First-principles data

crystal, space group, case, method, remark, atomic volume [A^3/atom], experiment
Mg2SSe, P3m1, -, PET-MAD-S 1.6 (machine-learned potential), -, 24.5, -
Cu8CaBaP4, C2/m, +0.75% isotropic strain within the (100) plane, DFT (r2SCAN), -, 16.5, -
AgPt8Ca3, R3m, -, DFT (r2SCAN), -, 18.2, -
tetrataenite (FeNi), -, -, hybrid DFT (HSE06), doubtful: it relaxed to a cell whose proportions differ from the given one's by over 8%, 11.9, volume 11.49 Å³/atom (diffraction)
W3Nd2O12, C2/c, -, DFT (r2SCAN), -, 14.6, "volume 14.36 Å³/atom (293 K, diffraction)"
cubic Pt3Zr, -, -, WC, -, 16.1, volume 15.88 Å³/atom (diffraction)
MoVS2Se2, R3m, -, rev-vdW-DF2, -, 18.8, -
SnTiTe, P4/nmm, -, DFT (r2SCAN), -, 22.5, -
Pt2Se3Te, C2/m, -, r2SCAN+rVV10, -, 21.9, -
CSi5, Cmc21, -, DFT (LDA), -, 17.3, -
Al3In2P3Sb2, Imm2, -, PET-OMat-S (machine-learned potential), -, 26.4, -
VCaO2H, P4/mmm, -, DFT-PBEsol, not the ground state; doubtful, 10.0, -
InAlCu4Sc6, I4/mmm, -, PET-OMat-S (machine-learned potential), -, 18.5, -
Cs2SrMnCl6, Fm-3m, -, r2SCAN+U+rVV10, -, 30.4, -
Rb4MgH6, P4/mnc, -, DFT (r2SCAN), -, 22.4, -
Sc2LaO4, Cmcm, -, r2SCAN+rVV10, -, 12.6, -
CuInLa2, Fm-3m, -, BEEF-vdW, -, 29.0, -
AlNiFeTi, F-43m, -, mBEEF, doubtful, 12.3, -
Ni5VAs, P4/mmm, -, DFT-PBEsol, -, 11.8, -
PdSrSb2O6, R3, -, DFT-PBEsol, -, 14.5, -
PbZr3C, Cmcm, -, DFT-PBEsol, -, 19.0, -
MgSrBa3, C2/m, -, DFT (r2SCAN), -, 54.8, -
Ga2In2As3Sb, P3m1, +1% isotropic strain within the (0001) plane, rev-vdW-DF2, -, 28.2, -
stannite ZnCu2GeSe4, -, +1.5% isotropic strain within the (110) plane, DFT (r2SCAN), -, 22.2, unstrained ZnCu2GeSe4 (I-42m): volume 21.73 Å³/atom (diffraction)
CoNi, P4/nmm, 2 + 2 superlattice, MACE-MPA-0 (machine-learned potential), -, 10.9, -
MoZrSi, Pnma, -1% isotropic strain within the (100) plane, DFT (r2SCAN), -, 16.7, -
NiSbSn, R-3m, -0.5% isotropic strain within the (0001) plane, DFT (r2SCAN), -, 20.8, -
K2BaC2O6, R-3m, -, DFT (r2SCAN), -, 16.2, -
C8H4F3N, P21/c, -, r2SCAN+rVV10, -, 10.6, -
Ta2Ti3N4, C2/m, at 4 gigapascals, BLYP, -, 11.2, -
ZnPt2, P63/mmc, -, DFT-PBEsol, -, 14.5, -
LuAgSn, P63mc, -, r2SCAN+SOC, -, 22.7, -